When Fe3CoAl4 (I4/mmm) (double counting: fixed, bands: r2scan, kelvin: 600) is calculated with r²SCAN+DMFT at 600 K with a fixed double counting, paramagnetic, the paramagnet's gap by DMFT is 0.0 eV, the paramagnet's largest lasting local moment along one axis by DMFT is 0.87 μB and the largest instantaneous local moment along one axis by DMFT is 1.80 μB.
When Zr2CoSi2 (C2/m) is calculated with PBEsol+DMFT at 600 K with a fixed double counting, paramagnetic, the paramagnet's gap by DMFT is 0.0 eV, the mass enhancement by DMFT is 1.22, the electronic heat capacity coefficient γ by DMFT, per formula unit is 9.8 mJ/(mol K²), the largest instantaneous local moment along one axis by DMFT is 1.40 μB and the paramagnet's largest lasting local moment along one axis by DMFT is 0.24 μB.
We ran PBEsol+DMFT at 600 K with a fixed double counting, paramagnetic on Chevrel phase InMo6Se8 (R-3) and found that its paramagnet's gap by DMFT is 0.0 eV, its mass enhancement by DMFT is 1.10, its electronic heat capacity coefficient γ by DMFT, per formula unit is 28.4 mJ/(mol K²), its largest instantaneous local moment along one axis by DMFT is 1.73 μB and its paramagnet's largest lasting local moment along one axis by DMFT is 0.10 μB. In the lab, it shows a band gap of 0 eV (Mo6PbS8 type, a metal, no gap).
When CoRu2Ta (P4/mmm) (double counting: fixed, bands: r2scan, kelvin: 600) is calculated with r²SCAN+DMFT at 600 K with a fixed double counting, paramagnetic, the paramagnet's gap by DMFT is 0.0 eV, the paramagnet's largest lasting local moment along one axis by DMFT is 1.16 μB and the largest instantaneous local moment along one axis by DMFT is 1.72 μB.
When CoInPd2 (I4/mmm) (double counting: fixed, kelvin: 600) is calculated with PBEsol+DMFT at 600 K with a fixed double counting, paramagnetic, the paramagnet's gap by DMFT is 0.0 eV, the paramagnet's largest lasting local moment along one axis by DMFT is 1.90 μB and the largest instantaneous local moment along one axis by DMFT is 1.99 μB.
When MnMoN (P4/nmm) (double counting: following, bands: pbesol, kelvin: 600) is calculated with PBEsol+DMFT at 600 K, paramagnetic, the paramagnet's gap by DMFT is 0.0 eV, the lasting local moment by DMFT is 2.15 μB and the instantaneous local moment by DMFT is 2.81 μB.
We ran PBEsol+DMFT at 600 K with a fixed double counting, paramagnetic on B2Ba3Ni7 (R-3m) and found that its paramagnet's gap by DMFT is 0.0 eV, its mass enhancement by DMFT is 1.27, its electronic heat capacity coefficient γ by DMFT, per formula unit is 16.3 mJ/(mol K²), its largest instantaneous local moment along one axis by DMFT is 0.97 μB and its paramagnet's largest lasting local moment along one axis by DMFT is 0.06 μB.
When GaNi (P6/mmm) (double counting: fixed, bands: r2scan, kelvin: 600) is calculated with r²SCAN+DMFT at 600 K with a fixed double counting, paramagnetic, the paramagnet's gap by DMFT is 0.0 eV, the mass enhancement by DMFT is 1.23, the electronic heat capacity coefficient γ by DMFT, per formula unit is 2.1 mJ/(mol K²), the paramagnet's largest lasting local moment along one axis by DMFT is 0.05 μB and the largest instantaneous local moment along one axis by DMFT is 1.00 μB.
When Fe3Al2Si3 (P-1) is calculated with PBEsol+DMFT at 600 K with a fixed double counting, paramagnetic, the paramagnet's gap by DMFT is 0.2 eV, the largest instantaneous local moment along one axis by DMFT is 1.62 μB and the paramagnet's largest lasting local moment along one axis by DMFT is 0.09 μB. Experimentally, it has a band gap of 0.18 eV (polycrystal, Arrhenius plot of resistivity).
When Al3Mn (Cmcm) (double counting: fixed, bands: pbesol, kelvin: 600) is calculated with PBEsol+DMFT at 600 K with a fixed double counting, paramagnetic, the paramagnet's gap by DMFT is 0.0 eV, the mass enhancement by DMFT is 1.91, the electronic heat capacity coefficient γ by DMFT, per formula unit is 11.7 mJ/(mol K²), the paramagnet's largest lasting local moment along one axis by DMFT is 0.90 μB and the largest instantaneous local moment along one axis by DMFT is 2.16 μB. Experimentally, Al3Mn (phase not stated) has a band gap of 0 eV (metallic, no gap).
We ran r²SCAN+DMFT at 600 K with a fixed double counting, paramagnetic on C15 TiCo2 (Fd-3m) and found that its paramagnet's gap by DMFT is 0.0 eV, its mass enhancement by DMFT is 1.36, its electronic heat capacity coefficient γ by DMFT, per formula unit is 14.3 mJ/(mol K²), its instantaneous local moment by DMFT is 1.6 μB and its lasting local moment by DMFT is 0.20 μB.
We ran PBEsol+DMFT at 600 K with a fixed double counting, paramagnetic on CsFe2P4 (Fddd) (double counting: fixed, bands: pbesol, kelvin: 600) and found that its paramagnet's gap by DMFT is 0.0 eV, its mass enhancement by DMFT is 2.23, its electronic heat capacity coefficient γ by DMFT, per formula unit is 37.7 mJ/(mol K²), its paramagnet's largest lasting local moment along one axis by DMFT is 1.16 μB and its largest instantaneous local moment along one axis by DMFT is 2.08 μB.